Computed values

Calculations on boron subphosphide [#166] (on the r2SCAN structure) with LAK yield a calculated minimum vertical gap between the valence and conduction bands of 3.02 eV.

With r2SCAN, we obtain for Y3Zn9Ga2 [#71] a bulk resistivity times mean free path along the axis where the product is largest of 22.9 ×10⁻¹⁶ Ω m².

With r2SCAN+U, we obtain for orthorhombic YMO [#62] a magnetic ordering (Curie) temperature of 103 K, a magnetic transition temperature (MFA) of 162 K, a Curie–Weiss temperature of 162 K, a spin wave (SW) bandwidth W_SW of 44 meV, a spin-wave exchange stiffness D of 38 meV Å² and an exchange stiffness A of 1.1 pJ/m. When YMnO3 (Pnma) is measured, the Curie-Weiss temperature is -4 K (orthorhombic perovskite, powder, fit above 100 K, Curie-Weiss fit). When YMnO3 (P63cm) is measured, the highest magnon energy is 16 meV (roughly, at 7 K, by inelastic neutron scattering, on a single crystal). When YMnO3 (hexagonal, P63cm) is measured, the Curie temperature is 43 K (highly strained regions of oxygen-deficient film on Al2O3, coexisting with antiferromagnetic phase, SQUID magnetometry).

Calculations on CsAcZnSe3 [#63] with r2SCAN+rVV10 yield a mean atomic volume of 33.9 Å³/atom.

With r2SCAN, we obtain for MgIn2O4 [P4122] a ∂P_a/∂T at constant strain at room temperature of 2.8 MPa/K, a temperature derivative of thermal pressure in the b direction at room temperature of 2.8 MPa/K and a c-axis thermal pressure coefficient at room temperature of 2.8 MPa/K.

Calculations on delafossite YCuO2 [R-3m] (+1.5% shear strain between [11-20] and [1-100]) with LDA yield a calculated VBM–CBM gap of 2.65 eV. In experiments on unstrained YCuO2 (phase not stated), the optical gap is 3.5 eV.

With r2SCAN, we obtain for CoPt8Cu2 [C2/m] an electric field gradient V_zz at Co of 4.42 ×10²¹ V/m², an EFG asymmetry parameter η at the Co site of 0.41, an abs(C_Q) for Co of 44.9 MHz, a position of the highest-frequency peak in the cobalt NQR spectrum of 9.45 MHz, an electric field gradient V_zz at Cu of -0.93 ×10²¹ V/m² and an EFG asymmetry parameter η at the Cu site of 0.83.

Calculations on PdCu2 [#139] with r2SCAN yield a shear elastic modulus of 44.4 GPa, a Young's modulus E of 123 GPa, a Poisson's ratio of 0.38, a crystallographic density D_x of 10.2 g/cc, a bulk modulus of 170 GPa and a universal anisotropic index of 11.

Calculations on cementite-type tricobalt carbide with r2SCAN (remark: without LO-TO splitting) yield an ω_max(Γ) of 604 cm-1.

With r2SCAN, we obtain for a neutral Li interstitial in Ge2Si [P-3m1] (24-atom cell, Ge-rich) a ΔE_f of 0.41 eV.

Calculations on NiAuAs4 [#14] with r2SCAN yield an electric field gradient V_zz at Ni of -1.86 ×10²¹ V/m², an EFG asymmetry parameter η at the Ni site of 0.21, an abs(C_Q) for Ni of 7.29 MHz and a position of the highest-frequency peak in the nickel NQR spectrum of 3.67 MHz.

With r2SCAN, we obtain for V3Pd5 [Cmmm] an enthalpy of formation of -0.25 eV/atom.

Calculations on Cd2Zn5S7 [R3m] with PET-MAD-S 1.6 (machine-learned potential) (remark: without LO-TO splitting) yield an ω_max(Γ) of 354 cm-1.

Calculations on calcium monophosphide [#187] with r2SCAN yield a bandgap pressure coefficient α_P of 4.2 meV/GPa, a calculated dE_g/d ln V of -0.22 eV, a calculated derivative of the smallest direct gap with respect to ln V of -2.24 eV and a bulk modulus of 52.8 GPa.

Calculations on Fe2PtPdSiGe [#99] (1 + 1 superlattice) with PBEsol+SOC yield a D(E) averaged from about 0.4 eV below to about 0.4 eV above E_F of 0.703 states/eV per atom, a highest spin magnetic moment among all atomic sites of 1.853 Bohr magnetons and a highest atom-resolved orbital moment m_L in absolute value of 0.048 Bohr magnetons.

With WC, we obtain for CoIrAg [#107] a total magnetic moment per atom of 0.64 Bohr magnetons per atom.

Calculations on Cu10Sn3 [P63/m] with WC yield a D(E) averaged from about 0.4 eV below to about 0.4 eV above E_F of 0.224 states/eV per atom.

Calculations on CaP15 [P-1] with r2SCAN+rVV10 yield a shear elastic modulus of 20.6 GPa, a Young's modulus E of 51.1 GPa, a Poisson's ratio of 0.24, a crystallographic density D_x of 2.56 g/cc, a bulk modulus of 25.3 GPa and a universal anisotropic index of 4.2.

Calculations on aluminum nitride [#160] (at 5 GPa) with HSE06+BSE (remark: doubtful: the reference from which the result counts may be unsound) yield an electron–hole binding energy of the lowest direct excitonic state of 0.355 eV. In the lab, AlN (P63mc) at ambient pressure shows an exciton binding energy of 60 meV.

With r2SCAN, we obtain for BaSrLa4Cd2O10 [#97] (on the lattice of BaSrLa4Zn2O10) a softest optical mode frequency at q = 0 (negative if unstable) of 24.72 cm-1, an ε_∞ (isotropic average) of 4.568, an orientationally averaged refractive index in the long-wavelength limit of 2.137 and a birefringence (n_e − n_o) of -0.026.

With r2SCAN, we obtain for Th3AsN3 [#148] a static ε_r of 22.5.

Calculations on YSc2Mg [#123] with r2SCAN yield a DOS at E_F of 0.80 per eV per atom.

With r2SCAN+rVV10, we obtain for Ag(111) on top of ZnTiO3(0001) (remark: this method failed a lab check: a work of adhesion's change between two substrates) a work of separation of 0.95 J m-2, an effective work of adhesion min(W_sep, 2γ_metal) of 0.95 J m-2 and an angle of contact of 103 degrees.

Calculations on the Ti_Hf–Vac_Hf center in hafnia [#29] with HSE06 (remark: Ti_Hf–v_Hf(-6) may not be converged; Ti_Hf–v_Hf can rearrange into a lower defect; shallow levels aren't counted) yield a min. stable charge state of -6 e.